r2SCAN+rVV10 run on LiAlTiO4 (Pmc21) finished: cell volume per atom = 9 A^3/atom
SevenNet-0 (machine-learned potential) run on Ni8SiGe7 (Pm), +1.6% biaxial strain in the (001) plane finished: cell volume per atom = 13 A^3/atom
PBEsol run on 2H-Ag, started as hcp finished: cell volume per atom = 17 A^3/atom; vs experiment: volume = 17.81 Å³/atom (diffraction)
HSE06+D3 run on InBr (I41/amd) finished: cell volume per atom = 31 A^3/atom; vs experiment: InBr (Cmcm): volume = 32.67 Å³/atom (diffraction)
r²SCAN run on RbLiSiF6 (F-43m) finished: cell volume per atom = 13 A^3/atom
LDA run on HfPtSi (F-43m) finished: cell volume per atom = 18 A^3/atom; vs experiment: HfPtSi (Pnma): volume = 15.91 Å³/atom (diffraction)
r2SCAN+rVV10 run on RbVBr3 (P63/mmc) finished: cell volume per atom = 29 A^3/atom; vs experiment: volume = 29.85 Å³/atom (diffraction)
HSE06 run on Ba2AgO3 (Immm) finished: cell volume per atom = 18 A^3/atom
PBEsol run on CaNi2Ge2 (I4/mmm) finished: cell volume per atom = 16 A^3/atom
r2SCAN+rVV10 run on PrTeBr (P4/nmm) finished: cell volume per atom = 30 A^3/atom
AM05 run on NbAs (I41md) finished: cell volume per atom = 17 A^3/atom; vs experiment: volume = 17.39 Å³/atom (diffraction)
PET-MAD-S 1.6 (machine-learned potential) run on ScYGaN3 (P3m1) finished: cell volume per atom = 12 A^3/atom
PBE run on rock-salt TiN (Fm-3m), at 6 GPa finished: cell volume per atom = 9 A^3/atom; vs experiment: TiN (Fm-3m) at ambient pressure: volume = 9.51 Å³/atom (diffraction)
PBEsol run on ZrNbMoC2 (R3m) finished: cell volume per atom = 13 A^3/atom
HSE06 run on double perovskite Ba2MgWO6 (Fm-3m) finished: cell volume per atom = 13 A^3/atom; vs experiment: volume = 13.35 Å³/atom (diffraction)
MS2 run on SrGaGeH (P3m1), +1% biaxial strain in the (0001) plane finished: cell volume per atom = 19 A^3/atom
r2SCAN+rVV10 run on Rb2Cu2TiSe4 (Ibam) finished: cell volume per atom = 25 A^3/atom
PBE run on Ti3Co2NiSi2Ge (Pm) finished: cell volume per atom = 13 A^3/atom
r²SCAN run on M'-YTaO4 finished: cell volume per atom = 12 A^3/atom; vs experiment: volume = 12.22 Å³/atom (diffraction)
PBEsol run on Zr4Nb5Al3 (Amm2) finished: cell volume per atom = 19 A^3/atom
r2SCAN+D4 run on Bi2Po3 (P-3m1) finished: cell volume per atom = 38 A^3/atom
r²SCAN run on V2C (Pnnm) finished: cell volume per atom = 11 A^3/atom; vs experiment: V2C (Pbcn): volume = 10.99 Å³/atom (diffraction)
r2SCAN+rVV10 run on LiSrBi (P63/mmc) finished: cell volume per atom = 29 A^3/atom
r²SCAN run on Na7Zn3Cl13 (P63) finished: cell volume per atom = 26 A^3/atom
r2SCAN+rVV10 run on DyBS3 (R-3) finished: cell volume per atom = 21 A^3/atom
optB88-vdW run on TiCoCu2 (P4mm) finished: cell volume per atom = 13 A^3/atom
r²SCAN run on K2WO4 (C2/m) finished: cell volume per atom = 18 A^3/atom; vs experiment: volume = 18.36 Å³/atom (diffraction)
r2SCAN+U+rVV10 run on ZnMn3F8 (C222) finished: cell volume per atom = 14 A^3/atom
BLYP run on LaNi2B2C (I4/mmm) finished: cell volume per atom = 12 A^3/atom
r²SCAN run on CaGeO3 (R-3c) finished: cell volume per atom = 10 A^3/atom; vs experiment: CaGeO3 (Pnma): volume = 10.32 Å³/atom (diffraction)
r²SCAN run on SnGeO4 (Cmmm) finished: cell volume per atom = 11 A^3/atom
r2SCAN+rVV10 run on PbSn(BO3)2 (R-3) finished: cell volume per atom = 12 A^3/atom